Formula; Symmetry; Case; Method; Remark; Result; expt.
IrSe₂F; P3m1; -; r2SCAN+rVV10; -; "Ir 5d orbital occupancy per atom 7.7; centre of gravity of the occupied Ir 5d states with respect to the top of the valence band -2.71 eV; Se 4p orbital occupancy per atom 3.8; centre of gravity of the occupied Se 4p states with respect to the top of the valence band -3.65 eV; F 2p orbital occupancy per atom 5.4; centre of gravity of the occupied F 2p states with respect to the top of the valence band -5.24 eV"; -
Mo₃Se₃S₂Te; P1; on the lattice of Hf3Se3S2Te; r2SCAN+rVV10; without LO-TO splitting; ω_max(Γ) 445 cm-1; -
a-La₂Hf₂O₇; -; missing oxygen atom, mean over sites; DFT-HSE06; "this method failed its lab check; a learned potential made the glass"; "double acceptor level (2−/−) above Ev 4.79 eV; double acceptor level (2−/−) below Ec 0.55 eV; transition level (2−/0) above Ev 4.69 eV; transition level (2−/0) below Ec 0.64 eV"; -
wurtzite InAs; P63mc; -1.6% uniaxial strain along [0001]; DFT-PBEsol; without LO-TO splitting; ω_max(Γ) 212 cm-1; InAs (P63mc): highest zone-centre phonon 217.2 cm⁻¹ (nanostructure, 78 K, Raman scattering)
Ga₄Al₂N₃P₃; P3m1; -; DFT-PBEsol; -; frequency of the lowest Γ-point optical mode (negative values denote imaginary frequencies) 53.60 cm-1; -
Ca2Ag2F7; C2/m; -; DFT-r2SCAN; -; "energy above the convex hull 149 meV/atom; cohesive energy 4.20 eV per atom; density 3.46 g cm⁻³"; -
carlfriesite (CaTe₃O₈); -; chlorine at the oxygen position, site 8f at 0.1 0.24 0.12; r2SCAN with HSE06 band edges; -; "zero-phonon line for hole capture in charge state -1 2.27 eV; Franck–Condon shift for hole capture at charge -1 1.06 eV; mean phonon energy Eph for capture of a hole by the -1 charge state 54 meV; lower bound on the Huang–Rhys factor S for hole capture in charge state -1 19.5; classical barrier ΔEb for non-radiative hole capture in the -1 charge state 0.34 eV; photoluminescence peak energy for radiative recombination of a valence-band hole with the defect in charge state -1 1.21 eV"; -
La₃Cu₂Zn₂Si₄; Immm; -; DFT-r2SCAN; -; product of resistivity and electron mean free path along the least favourable axis 43.1 ×10⁻¹⁶ Ω m²; -
HfGe₂O₆; C2/c; -; DFT-HSE06; -; "calculated Eg^dir 5.93 eV; calculated Eg^SOC 5.90 eV"; -
CaY₂; P3̄m1; -; DFT-r2SCAN; -; "Vzz(Ca) -2.20 ×10²¹ V/m²; asymmetry parameter of the electric field gradient at Ca 0.00; magnitude of e²qQ/h at the Ca site 2.17 MHz; max. NQR freq. (Ca) 0.466 MHz"; -
Sc₂OSe₂; C2/m; CB electrons; r2SCAN + SOC; -; "900 K Seebeck coefficient when doped to 1e+18 carriers per cubic centimeter -684 μV K⁻¹; 900 K Seebeck coefficient when doped to 1e+19 carriers per cubic centimeter -488 μV K⁻¹; 900 K Seebeck coefficient when doped to 1e+20 carriers per cubic centimeter -292 μV K⁻¹; 900 K Seebeck coefficient when doped to 1e+21 carriers per cubic centimeter -112 μV K⁻¹"; -
K₂Sn₂O₃; P4₂/nnm; -; r2SCAN+rVV10; -; bulk modulus K 31 GPa; -
Nb₂Zn₃Ga₃; Pmmm; -; DFT-r2SCAN; -; "shear modulus 80.5 GPa; modulus of elasticity 202 GPa; Poisson's ratio σ 0.26; density 8.12 g cm⁻³; inverse volume compressibility 138 GPa; A^U 0.02"; -
CaYBiSe₄; P2/m; -; r2SCAN+rVV10; -; "centroid of the Ca-projected phonon DOS 166 cm-1; centroid of the Y-projected phonon DOS 136 cm-1; centroid of the Bi-projected phonon DOS 79 cm-1; centroid of the Se-projected phonon DOS 129 cm-1"; -
CrFe₂Ni; Cmm2; -; DFT-r2SCAN; -; net magnetic moment μ 1.33 μ_B/atom; -
amorphous Hf33Al30Y24Ta13 oxide; -; -; r2SCAN+rVV10; a learned potential made the glass; "glass-limit thermal conductivity at 300 K from Cahill's formula 1.0 W/mK; high-T Cahill-Watson-Pohl minimum thermal conductivity 1.1 W/mK; longitudinal acoustic (LA) sound velocity vLA 5.23 km/s; S-wave velocity 2.81 km/s"; -
Ba₆MgGa; I4/mmm; -; DFT-r2SCAN; -; "mean Bader basin volume V_Bader of Ba 51.8 Å³; mean Bader basin volume V_Bader of Mg 48.3 Å³; mean Bader basin volume V_Bader of Ga 53.0 Å³"; -
Rh₂VSn (112) surface; I4/mmm; Rh₂VSn-terminated, with Rh₂VSn beneath; DFT-r2SCAN; -; "outward displacement of the outermost Rh atoms relative to the slab centre -0.17 Å; outward displacement of the outermost Sn atoms relative to the slab centre 0.23 Å; outward displacement of the outermost V atoms relative to the slab centre -0.10 Å"; -
Ba₂ZnBiP; P2₁/m; p-type conduction; HSE06 + SOC; -; maximum PF/τ at 300 K with a Seebeck coefficient of at least 100 μV/K in magnitude 3.4 ×10¹⁰ W/(m K² s); -
MnGeO₄; Cmmm; at 600 K; r2SCAN+U; -; "cubic-to-harmonic force ratio in percent at classical thermal displacements 16; 4ph percentage of the scattering rate of heat-carrying modes 8; percentage of lattice thermal conductivity from wave-like tunnelling 2"; -
Ge3C; R-3m; +0.8% biaxial strain in the (0001) plane; DFT (LDA); -; "electronic DOS in a window of about ±0.2 eV centered on the Fermi energy 0.084 states/eV per atom; energy difference ΔE with respect to the unstrained lattice 1.233 meV/atom; avg. in-plane stress (+ = tension) 1.619 GPa"; -
VMoC; Pna2₁; -; DFT-PBEsol; -; "density 7.71 g cm⁻³; energy above the lowest-energy combination of other phases 31 meV/atom; total DOS at the Fermi energy 0.58 per eV per atom"; -
AgCuAlIn3; I212121; -; DFT-HSE06; -; formation energy -0.01 eV per atom; -
C₃H₈ON₂F; P1; -; HSE06+D3; -; calculated energy gap 6.80 eV; -
Ca₃RhSi₃; Cmcm; -; DFT-r2SCAN; -; "Fermi-level DOS projected onto Ca 3d orbitals (per eV per Ca atom) 0.30; Fermi-level DOS projected onto Rh 4d orbitals (per eV per Rh atom) 0.68; Fermi-level DOS projected onto Si 3p orbitals (per eV per Si atom) 0.46"; -
Ca₂GaGe; P2₁/m; -; DFT-r2SCAN; -; elastic stiffness constant C46 1.9 GPa; -
Ta₆Ga₅; P6₃/mmc; -; DFT-r2SCAN; -; calculated energy gap 0.00 eV; -
RbUS₄; C2/c; -; r2SCAN+rVV10; -; "m*h (2° off [101]) 5.0 m0; m*h (21° off [101̄]) 17 m0"; -
MnSO4; Cmcm; (110) surface, ending in O over S and 2 O, from the bulk band edges; r2SCAN+U; -; surface ionization energy 9.33 eV; -
Eu3(SeO3)2Cl2; C2; -; r2SCAN shifted to the HSE06 gap; -; "RI at 589 nm (11° from the c axis) 2.02; n (E ∥ b, λ = 589 nm) 2.06; index of refraction at 589 nm along a principal axis tilted 17° from a 2.14"; -
BaIn2F8; C2/m; at 300 K; DFT-r2SCAN; -; "cubic-to-harmonic force ratio in percent at classical thermal displacements 18; 4ph percentage of the scattering rate of heat-carrying modes 6; percentage of lattice thermal conductivity from wave-like tunnelling 17"; -
K₂PtTe₂ (011) surface; Immm; K-terminated, with Te beneath, from the bulk band edges; r2SCAN+rVV10; -; surface ionization energy 3.57 eV; -